Pu
First ionization energy: 6.03 eV

Am
First ionization energy: 5.97 eV